DFT results

Cs2SrSnGeTe4 (space group Cm, No. 8), lattice parameters set to Cs2SrSnGeSe4 values; AM05; hole effective mass (harmonic mean over directions) 0.416 m_0
Ge1 Se5 Zn4 (space group I4); LDA; hole effective mass (harmonic mean over directions) 0.463 m_0
Al1 Cs1 S2 (space group C2/c), constrained to the CsAlSe$_2$ lattice; TASK (remark: doubtful); hole effective mass (harmonic mean over directions) 2.809 m_0
La2YTl3S3TeSe2 (space group P1); TM; hole effective mass (harmonic mean over directions) 0.395 m_0
LiAuCl2 (space group R-3m); r2SCAN (remark: doubtful); hole effective mass (harmonic mean over directions) 0.972 m_0
Al3InP3Sb (space group Pmm2); r2SCAN (remark: doubtful); hole effective mass (harmonic mean over directions) 0.368 m_0
I6 In1 Lu1 (space group C2), nanosheet, number of layers: 1; mBEEF; hole effective mass (harmonic mean over directions) 0.762 m_0
Al1 Ga4 P5 (space group I-4); mBJ; hole effective mass (harmonic mean over directions) 0.314 m_0
As6 Bi1 Rb3 Se12 (space group P-3); r2SCAN+rVV10; hole effective mass (harmonic mean over directions) 1.941 m_0
Hf2 O8 Ti1 Zr1 (space group C2/m), (001) biaxial strain, ε = +1.5%; PBEsol; hole effective mass (harmonic mean over directions) 2.168 m_0; E(ε) − E(0) 4.748 meV atom⁻¹; half-trace of the in-plane stress tensor (compression negative) 4.492 GPa
Mo1 Se6 W2 (space group P-6m2), (0001) biaxial strain, ε = +1.5%; rev-vdW-DF2; hole effective mass (harmonic mean over directions) 0.904 m_0; E(ε) − E(0) 5.989 meV atom⁻¹; half-trace of the in-plane stress tensor (compression negative) 3.038 GPa
Sc2SnSeS3 (space group Cm); r2SCAN; hole effective mass (harmonic mean over directions) 0.585 m_0; max. Γ phonon freq. (computed cell) 317.0 cm-1; ΔH$_{mix}$ relative to Sc$_2$SnSe$_4$ (C2/m) and Sc$_2$SnS$_4$ (C2/m) -3.473 meV atom⁻¹
ScGaCO (space group P63mc); r2SCAN; hole effective mass (harmonic mean over directions) 0.511 m_0
Cs2KRbAu2P2 (space group Pm); r2SCAN+D3(BJ)-ATM; hole effective mass (harmonic mean over directions) 1.399 m_0; max. Γ phonon freq. (computed cell) 309.4 cm-1; ΔH$_{mix}$ relative to CsRbAuP (P21/m) and CsKAuP (P21/m) 1.505 meV atom⁻¹
Cl5 Cs2 Tl1 (space group I4mm), under uniaxial strain of +0.75% in the [110] direction; PBEsol; hole effective mass (harmonic mean over directions) 2.003 m_0; E(ε) − E(0) 0.027 meV atom⁻¹; longitudinal stress in uniaxial tension (+) or compression (−) 0.072 GPa
RbKCdO2 (space group I4mm); SOGGA; hole effective mass (harmonic mean over directions) 2.131 m_0
CdZn4S2Te3 (space group Cm); WC (remark: doubtful); hole effective mass (harmonic mean over directions) 0.214 m_0
Fe1 K1 Se2 (space group C2/c), (001) biaxial strain, ε = -0.75%; r2SCAN; hole effective mass (harmonic mean over directions) 1.036 m_0; largest atomic spin magnetic moment 3.371 Bohr magnetons; E(ε) − E(0) 0.457 meV atom⁻¹; half-trace of the in-plane stress tensor (compression negative) -0.284 GPa; vs experiment: unstrained Fe1 K1 Se2 (C2/c): ordered moment = 3 μB (powder, for Fe, neutron diffraction)
Li2 Na1 S2 Se2 Ta1 (space group Fmm2); PBEsol (remark: doubtful); hole effective mass (harmonic mean over directions) 1.100 m_0
Be1 Cd1 Te4 Zn2 (space group Cm); mBEEF; hole effective mass (harmonic mean over directions) 0.287 m_0
Br1 Cl4 Cs2 I1 Th1 (space group I4mm); PBEsol; hole effective mass (harmonic mean over directions) 1.202 m_0; max. Γ phonon freq. (computed cell) 285.2 cm-1
Au2 Cs3 I1 (space group Immm); r2SCAN (remark: doubtful); hole effective mass (harmonic mean over directions) 1.269 m_0
Li2 O3 Rb1 (space group Imm2); r2SCAN; hole effective mass (harmonic mean over directions) 2.874 m_0
CaBiBS4 (space group C2/m), sheet, 1 layer; GLLB-SC (remark: doubtful); hole effective mass (harmonic mean over directions) 0.594 m_0
indium trichloride, nanosheet, constrained to the InBr$_3$ lattice; PBEsol (remark: doubtful); hole effective mass (harmonic mean over directions) 5.707 m_0
As4 Be1 Cd1 Si2 (space group I-4); PBEsol; hole effective mass (harmonic mean over directions) 0.192 m_0; Voigt–Reuss–Hill shear modulus 42.46 GPa; Hill Young's modulus E$_H$ 106.8 GPa; C$_{11}$ 113.5 GPa; C$_{12}$ 52.38 GPa
Ga2 S5 Sb2 Se1 (space group C2); PBEsol; hole effective mass (harmonic mean over directions) 0.677 m_0; Voigt–Reuss–Hill shear modulus 14.38 GPa; Hill Young's modulus E$_H$ 37.85 GPa; ν$_{VRH}$ 0.316; polycrystalline P-wave velocity 3.546 km s⁻¹
potassium lanthanum sulfide (space group R-3m); r2SCAN; hole effective mass (harmonic mean over directions) 0.834 m_0; Voigt–Reuss–Hill shear modulus 24.57 GPa; Hill Young's modulus E$_H$ 61.22 GPa; C$_{11}$ 85.58 GPa; C$_{12}$ 25.78 GPa
Ca1 Se4 Sn1 Sr2 (space group P2/m); mTASK; hole effective mass (harmonic mean over directions) 0.595 m_0
Ba1 Hg1 Na1 Sb1 (space group F-43m); HSE06 (remark: doubtful); hole effective mass (harmonic mean over directions) 0.914 m_0
Al1 Hg2 K1 S4 (space group I222); r2SCAN; hole effective mass (harmonic mean over directions) 1.401 m_0
Br2 Hf1 S2 (space group C2/m); GLLB-SC; hole effective mass (harmonic mean over directions) 3.048 m_0